Simulation summary

- CdIn4As4Se in R3m, #160, positive charge carriers (holes): HSE06 with spin–orbit coupling thermopower S with 1e+18 carriers/cm³ at 900 K -129 uV/K, thermopower S with 1e+19 carriers/cm³ at 900 K 294 uV/K, thermopower S with 1e+20 carriers/cm³ at 900 K 197 uV/K, thermopower S with 1e+21 carriers/cm³ at 900 K 93 uV/K
- Rb2HgCdF6 in Fm-3m, #225: r2SCAN shifted to the HSE06 gap n∞ 1.55, high-frequency dielectric constant ε∞ 2.40, optical constant n at 589 nm 1.57, Abbe no. 48, photon energy at which the direct absorption coefficient reaches 1 μm⁻¹ 5.63 eV, calculated offset of the absorption onset above the band gap 2.03 eV
- SrCuMnTe3 in P21/m, #11: r2SCAN+rVV10 average Sr Bader charge 1.45 e, average Cu Bader charge 0.14 e, average Mn Bader charge 1.02 e, average Te Bader charge -0.87 e
- Mg2Pb3S3Se2 in R-3m, #166: PBEsol calculated band gap 0.43 eV
- Ca2N2F in C2/c, #15, CB electrons: r2SCAN with spin–orbit coupling (remark: The undoped crystal's own electrons and holes change the coefficient by 10 μV/K or more up to 10²¹ per cm³ at 300 K, up to 10²¹ at 600 K and up to 10²¹ at 900 K, and the second set's often at heavier doping and lower temperature too. Those values, of which some even have their sign reversed, hang on the overlap, and on giving electrons and holes the same relaxation time. r2SCAN can close a real gap. HSE06 gives these bands no gap) thermopower S with 1e+18 carriers/cm³ at 600 K -2 uV/K, thermopower S with 1e+19 carriers/cm³ at 600 K -2 uV/K, thermopower S with 1e+20 carriers/cm³ at 600 K -1 uV/K, thermopower S with 1e+21 carriers/cm³ at 600 K 3 uV/K
- MgMnVS4 in Imm2, at 600 K: r2SCAN median heat-carrier MFP 25 nm, thermal-conductivity-weighted median phonon group velocity 3.2 km/s, median relaxation time τ of the heat carriers 6.6 ps
- Al2SiTe in I-42d, #122: HSE06 calculated min. direct gap 1.59 eV, volumetric mass density 3.30 g cm⁻³, energy relative to competing phases 36 meV atom⁻¹
- LaZrIr in P4/nmm: r2SCAN single-crystal elastic constant C11 140 GPa, single-crystal elastic constant C12 76.2 GPa, single-crystal elastic constant C13 78.9 GPa, single-crystal elastic constant C33 137 GPa, single-crystal elastic constant C44 9.7 GPa, single-crystal elastic constant C66 37.5 GPa
- Ca3Th2PuN6 in C2/m, #12: r2SCAN calculated band gap 0.99 eV
- Y2Co3NiP4 in P-4m2, #115: r2SCAN Vzz at the Y nucleus -0.38 ×10²¹ V/m², ηQ(Y) 0.51, Vzz at the Ni nucleus -3.49 ×10²¹ V/m², ηQ(Ni) 0.00, absolute value of the nuclear quadrupole coupling constant of nickel 13.7 MHz, highest Ni NQR frequency 6.83 MHz
- Zn2SnGeN4 in Pmn21, at 300 K: r2SCAN lattice contribution to the thermal conductivity parallel to a 47 W/(m K), lattice thermal conductivity κl in the b direction 39 W/(m K), lattice thermal conductivity along the c axis 47 W/(m K)
- strontium metaniobate (SrNb2O6) in Pbcn, #60: HSE06 average volume per atom 13.4 Å3/atom; vs lab value: SrNb2O6 (P21/c): volume 13.18 Å³/atom (diffraction)
- Sc3BC3 in P4/mmm: HISS DOS within ~0.2 eV of EF 0.083 states/eV per atom
- C5H16CrN2O4 in P-1, #2: r2SCAN+rVV10 energy offset between the first and second valence bands 0.00 eV
- V5W3Pd4 in I4mm, #107, ordered, space group I4mm, 33% unlike pairs: AM05 calculated band gap 0.00 eV
- AgTe3 in Im-3m: r2SCAN+rVV10 average volume per atom 28.0 Å3/atom; vs lab value: AgTe3 (R3m): volume 28.44 Å³/atom (diffraction)